DFT results

PtSc6O12 in No. 148 | HSE | computed band gap: 0.7 eV
Sr2TiTaO6 in No. 2 | HSE | computed band gap: 1.4 eV
RbZn2AlS4 in I-42m | TM | computed band gap: 1.5 eV
α-quartz BeF2 in No. 152 | HSE | computed band gap: 10.9 eV
GaAl3O6 in No. 206 | HSE | computed band gap: 6.2 eV [measured: GaAl3O6 (alloy, R-3c): band gap 7.88 eV (film, XPS energy-loss onset)]
Y2Ti4O11 in No. 167 | r²SCAN | computed band gap: 2.4 eV
YCu4Si2 in No. 136 | r²SCAN | computed band gap: 0.0 eV
Zr2TiAl in Fm-3m | SCAN+rVV10 | computed band gap: 0.0 eV
CrWB8 in No. 31 | rSCAN | computed band gap: 0.0 eV
zincblende BP, -2.4% (111) biaxial strain | r²SCAN+D3(BJ) | computed band gap: 1.2 eV [measured: unstrained BP (F-43m): band gap 2.0 eV (298 K)]
HfPtSi in No. 186 | r²SCAN | computed band gap: 0.0 eV
V2TiSi2C5 in No. 156 | PBEsol+DMFT | computed band gap: 0.0 eV
K3Tl(SO4)2 in No. 164 | HSE | computed band gap: 5.3 eV
Sc2Fe3Ir in No. 166 | r²SCAN | computed band gap: 0.0 eV
(100)-oriented MgHg2Se3 surface in No. 44, slab thickness = 8.6 Å | r²SCAN | computed band gap: 1.5 eV
C22H32F12N8P2Pd in P-1 | r²SCAN+rVV10 | computed band gap: 3.7 eV
K2LiScBr6 in No. 225 | r²SCAN+rVV10 | computed band gap: 3.4 eV
SnCO3 in No. 62 | HSE | computed band gap: 4.8 eV
LaMoN3 in No. 63 | HSE | computed band gap: 1.8 eV
Ba4SeTe3 in No. 65, -0.8% (001) biaxial strain | SCAN | computed band gap: 1.9 eV
Ag3BiTe4 in No. 12 | HSE | computed band gap: 0.0 eV
Co3In2O8 in No. 12 | r²SCAN | computed band gap: 0.0 eV
Zn2Gd in No. 227 | GGA-PBEsol (remark: not the ground state) | computed band gap: 0.0 eV
NbZnGa in P4/nmm | HISS | computed band gap: 0.0 eV